Calculated properties

When AgAl2Ca6 in No. 71 is calculated with DFT (r2SCAN), the magnetic polarization J is 0.004 T and the spin polarization at E_F is 3 %.
When HfIrSc2 in No. 63 is calculated with DFT (r2SCAN), the elastic tensor component C44 is 11.5 GPa, the elastic tensor component C55 is 51.8 GPa and the elastic tensor component C66 is 59.5 GPa.
We ran HSE06+SOC on holes in CaCd2As2 in P-3m1 and found that its S (300 K, doping 1e+18 cm⁻³) is 416 μV/K, its S (300 K, doping 1e+19 cm⁻³) is 246 μV/K, its S (300 K, doping 1e+20 cm⁻³) is 102 μV/K and its S (300 K, doping 1e+21 cm⁻³) is 32 μV/K.
We ran PBEsol+DMFT on Al5Ni3 in No. 65 and found that its maximum PM-phase persistent d-shell moment is 0.028 μ_B, its max. d-shell μ_inst is 0.959 μ_B and its quasiparticle mass enhancement is 1.092.
When Rh3Zn8 in No. 12 is calculated with DFT (r2SCAN), the modulus of rigidity (G) is 44.3 GPa, the Young's modulus (Y) is 121 GPa, the Poisson's ratio ν is 0.37, the D_calc is 9.29 g/cm3, the bulk modulus B is 150 GPa and the universal anisotropy index (5G_V/G_R + K_V/K_R − 6) is 3.5.
We ran r2SCAN+rVV10 on Sb6SnTe10 in No. 166 and found that its electric field gradient asymmetry η at the tin nucleus is 0.00.
When B-ended Mo2B(001) with a Ni(111) overlayer is calculated with r2SCAN+rVV10, the equilibrium interface separation d_eq is 1.43 Å.
When CoMg2O8Ta2 in No. 15 is calculated with r2SCAN+U, the √⟨u²⟩ per Cartesian component for Mg at 298 K is 0.076 Å, the √⟨u²⟩ per Cartesian component for Co at 298 K is 0.074 Å, the √⟨u²⟩ per Cartesian component for Ta at 298 K is 0.060 Å and the √⟨u²⟩ per Cartesian component for O at 298 K is 0.076 Å.
When Ga10LiMgO16 in No. 20 (wavelength: 633, thickness: 10) is calculated with PBEsol, for the best-conducting or the mean polarisation, the lowest plasmon energy (best-conducting or mean polarization) is 1.32 eV.
We ran DFT (r2SCAN) on Ca2NiRh3 in No. 166 and found that its elastic tensor component C11 is 215 GPa, its elastic tensor component C12 is 106 GPa, its elastic tensor component C13 is 78.1 GPa, its elastic tensor component C33 is 208 GPa, its elastic tensor component C44 is 49.8 GPa and its elastic tensor component C14 is 7.6 GPa.
We ran r2SCAN+rVV10 on GeSb2Te4 in No. 160 and found that its net magnetic moment μ is 0.0 μ_B/atom.
We ran r2SCAN with HSE06's shift on melt-quenched amorphous Ge0.24Te0.57Se0.19 (remark: a learned potential made the glass; this method failed a lab check: Tauc gap, between like materials) and found that its theoretical Tauc optical gap is 0.830 eV.
We ran DFT (r2SCAN) on B-type Eu2O3 and found that its r.m.s. amplitude of vibration of europium parallel to the a axis at 298 K is 0.084 Å, its Eu rms displacement from equilibrium along b, ⟨u_b²⟩^(1/2), at 298 K is 0.069 Å, its Eu c-axis RMS displacement at 298 K is 0.080 Å, its r.m.s. amplitude of vibration of oxygen parallel to the a axis at 298 K is 0.113 Å, its O rms displacement from equilibrium along b, ⟨u_b²⟩^(1/2), at 298 K is 0.089 Å and its O c-axis RMS displacement at 298 K is 0.101 Å.
We ran r2SCAN+SOC on electrons in ScGeF7 in P21/m and found that its maximum S²σ/τ at 300 K is 7.5 ×10¹⁰ W/(m K² s), its maximum S²σ/τ at 600 K is 13 ×10¹⁰ W/(m K² s) and its maximum S²σ/τ at 900 K is 18 ×10¹⁰ W/(m K² s).
When C3CrY3 in No. 63 is calculated with DFT (r2SCAN), the d ln M/d ln V is 2.60 and the bulk modulus B is 124 GPa.
When CuAgSb in F-43m is calculated with DFT (r2SCAN), the interband imaginary permittivity ε″ at 3 eV is 28 and the interband imaginary permittivity ε″ at 5 eV is 5.2.
We ran DFT (r2SCAN) on Al2GaPd6 in No. 136 and found that its mean Bader effective charge Q_B of Pd is -0.73 e, its mean Bader effective charge Q_B of Ga is 0.70 e and its mean Bader effective charge Q_B of Al is 1.83 e.
We ran PET-MAD-S 1.6+D3(BJ) (machine-learned potential) on KTaN2 in I-42d and found that its cell volume per atom is 18 Å3/atom.
When AsHZr in No. 187 is calculated with DFT (r2SCAN), the CIELAB lightness is 77, the CIE a* is -4, the CIELAB yellow-blue coordinate b* is 1 and the chroma C* is 4.
When ZnInAlTe2Se2 in C2 is calculated with r2SCAN+rVV10, the average QTAIM atomic volume of Zn is 16.1 Å³, the average QTAIM atomic volume of In is 22.2 Å³, the average QTAIM atomic volume of Al is 7.4 Å³, the average QTAIM atomic volume of Te is 41.6 Å³ and the average QTAIM atomic volume of Se is 35.7 Å³.
We ran hybrid DFT (HSE06) on Sc2NiPdSb2 in Pm and found that its theoretical electronic band gap is 0.2 eV.
When a SnSe2/HgI2 van der Waals heterostructure is calculated with r2SCAN+rVV10, the binding energy between the layers is 9.38 meV/Å^2, the interface spacing is 3.62 Å and the interfacial dipole is 0.0170 eV.
When AgPtSc in No. 107 is calculated with DFT (PBEsol) (remark: without LO-TO splitting), the highest-frequency Γ mode without LO–TO splitting is 237 cm-1.
We ran DFT (r2SCAN) on AgZn10Zr in No. 47 and found that its average interband contribution to Im(ε) in the 800–2500 nm range is 34.
We ran r2SCAN, at 300 K with vibrations on MoNTa in No. 129 and found that its vibrationally corrected r²SCAN volume at 300 K is 12.42 Å3/atom. Experiment gives it a volume of 12.34 Å³/atom (diffraction).
When KBiSeTe in R3m is calculated with DFT (r2SCAN), the cell volume per atom is 34 Å3/atom.
We ran DFT (r2SCAN) on CGe4La4NSc4 in No. 65 (+0.8% axial strain in the [100] direction) and found that its N(E) within ~0.4 eV of E_F is 0.490 states/eV per atom, its energy difference ΔE with respect to the unstrained lattice is 0.773 meV/atom and its σ_uniaxial (tensile > 0) is 1.425 GPa.
When Mo4Rh in No. 166 is calculated with DFT (r2SCAN) (remark: doubtful), the c-axis unscreened plasma energy is 6.007 eV.
When Ir2Mg6Rh in No. 164 is calculated with DFT (PBEsol) (remark: without LO-TO splitting), the highest-frequency Γ mode without LO–TO splitting is 349 cm-1.
When Ti substituting for Hf in Hf2PdSi2 in P4/mbm (1 in 12) is calculated with SG4, the energy of substitution is 0.2 eV.
When Pt3Sn2Ge2 in C2/m is calculated with DFT (r2SCAN), the elastic tensor component C11 is 197 GPa, the elastic tensor component C12 is 72.1 GPa, the elastic tensor component C13 is 95.4 GPa, the elastic tensor component C22 is 152 GPa, the elastic tensor component C23 is 110 GPa and the elastic tensor component C33 is 151 GPa.
When conduction-band electrons in CdO3Zn2 in No. 9 is calculated with HSE06+SOC, the S (600 K, doping 1e+18 cm⁻³) is -387 μV/K, the S (600 K, doping 1e+19 cm⁻³) is -199 μV/K and the S (600 K, doping 1e+20 cm⁻³) is -65 μV/K.